Computed values

Calculations on a (110) slab of LaGeS3 (P21/c) with r²SCAN+rVV10 yield a surface energy per unit area of 0.6 J/m^2.
With PBEsol, we obtain for K2Sn2PSb (P3m1) (on the lattice of Rb2Sn2PSb) a lowest q = 0 optical phonon frequency ν_opt (minus sign if imaginary) of 30.02 cm^-1.
With r²SCAN + SOC, we obtain for Tl2MnAs2S5 (Cmce) a magnetic anisotropy energy density of 0.045 MJ/m³ and a MCA energy of 0.070 meV per magnetic atom.
With r2SCAN, we obtain for a (110) slab of Fe7Co (Im-3m) (outermost layer 4 Fe, subsurface Fe3Co and, on the other side, outermost layer Fe3Co, subsurface 4 Fe) a mean surface energy γ of 2.56 J/m^2 and an average of the principal surface stresses (mean of both faces, tension positive) of 2.3 N/m.
Calculations on Mg3Ti9O20 (P1) with r²SCAN+U yield an E_above_hull of 0.0 meV atom⁻¹ and a ρ of 3.72 g/cm3.
Calculations on MgBe3Se4 (P-43m) with PBEsol yield an isotropic aggregate VP of 5.372 km/s, a polycrystalline shear wave velocity of 2.929 km/s and a θD from the mean sound velocity of 364.2 K.
Calculations on BaAu2Al3 (P6/mmm) with HSE06 yield a calculated bandgap of 0.0 eV.
Calculations on K3TaSe4 (Ama2) with r²SCAN+rVV10 yield a ρ of 3.73 g/cm3, a decomposition energy ΔEd (compound minus competing phases) of 48 meV atom⁻¹ and a cohesion energy of 3.99 eV atom⁻¹.
Calculations on Sr2CaPd6PtB2 (R-3m) with r2SCAN yield a shear modulus of elasticity of 48.0 GPa, an E of 126 GPa, a Poisson's coefficient ν of 0.31, a ρ of 8.62 g/cm3, a bulk modulus of elasticity of 110 GPa and a universal elastic anisotropy (AU) of 0.48.
Calculations on a substitutional Zr impurity at the La site (ZrLa) in monoclinic lanthanum tantalate (P21/c) (in the growth that favours it most) with r²SCAN with HSE06 band edges (remark: further charges may be stable) yield a formation energy with the Fermi level at midgap of -0.68 eV.
Calculations on Ag3TcBr6Cl2 (C2/m) with r²SCAN+rVV10 yield an average atomic basin volume of silver from Bader analysis of 19.0 Å^3, an average atomic basin volume of technetium from Bader analysis of 13.9 Å^3, an average atomic basin volume of bromine from Bader analysis of 31.4 Å^3 and an average atomic basin volume of chlorine from Bader analysis of 27.2 Å^3.
Experiment gives C10H9ClO3 (P-1) a volume of 10.16 Å³/atom (173 K, diffraction). With r²SCAN+rVV10, we obtain for C10H9ClO3 (P-1) an atomic volume of 10 A^3/atom.
Calculations on Ti2CoAl (F-43m) with SevenNet-0 (machine-learned potential) yield a lowest q = 0 optical phonon frequency ν_opt (minus sign if imaginary) of 51.24 cm^-1.
Calculations on Mg3Y4Al (P4/mmm) with rSCAN yield a D(E) averaged from about 0.2 eV below to about 0.2 eV above EF of 0.871 states/eV per atom.
With PBEsol, we obtain for Ti5Ru (P4/mmm) a D(E) averaged from about 0.2 eV below to about 0.2 eV above EF of 1.374 states/eV per atom, a Voigt–Reuss–Hill shear modulus of 60.89 GPa, a Young's modulus (Voigt–Reuss–Hill average) of 159.3 GPa, a c11 of 256.5 GPa, a c12 of 78.87 GPa and a c13 of 106.1 GPa.
Calculations on Mg2RhIn2 (Ibam) with r2SCAN yield a CIE 1976 lightness of 86, a colour parameter a* of -3, a CIE 1976 b* coordinate of 4 and a chroma C* of 4.
With r²SCAN+rVV10, we obtain for LiAlSnSe4 (I-4) an a-axis lattice thermal conductivity at room temperature (r2SCAN, phonon BTE) of 3.95 W/m-K, a BTE-calculated b-direction phonon thermal conductivity κph at room temperature in r2SCAN of 3.95 W/m-K, a c-axis κ_lat at room temperature from first-principles Boltzmann transport (r²SCAN) of 6.27 W/m-K, a phonon mean free path at which the normalized cumulative κL reaches 0.5 (BTE with r2SCAN, T = 300 K) of 61.2 nm, a κL (avg., isotopically pure, 300 K, r2SCAN-BTE) of 4.86 W/m-K and a four-phonon scattering fraction for heat-carrying modes at room temperature from the Boltzmann transport equation with r2SCAN of 9.1 %.
With r2SCAN, we obtain for the (001) surface of BeCN2 (Pbcm) an E_vac − E_VBM of 5.6 eV.
Calculations on BaRh4As12 (Im-3) with r2SCAN yield a small-sphere absorption in water over the 400–700 nm range of 5.8 μm²/μm³ and a small-sphere absorption in water over the 700–1350 nm range of 4.9 μm²/μm³.
Calculations on Sc2Zn16Ga (R3m) with r2SCAN yield a K0 of 97 GPa.
With PBEsol, we obtain for InGa4Al2P7 (R3m) a reciprocal of the direction-averaged inverse hole effective mass of 0.333 m₀, a Voigt–Reuss–Hill shear modulus of 46.63 GPa, a Young's modulus (Voigt–Reuss–Hill average) of 117.6 GPa, a c11 of 151.7 GPa and a c12 of 50.25 GPa.
Calculations on crystalline W3Pb on a HfO2 substrate with r2SCAN (remark: a learned potential made the glass) yield a work function of the separated electrode of 4.046 eV and an unrelaxed Wad of 1.619 J/m^2.
Calculations on LuAgOS (Cmme) with PBEsol yield an electron band mass of 0.71 m₀.
With r²SCAN+rVV10, we obtain for Cs2RbBr3 (Immm) a hole effective mass along b of 2.4 m₀, a m*h,∥c of 4.9 m₀ and a hole effective mass along a of 5.0 m₀.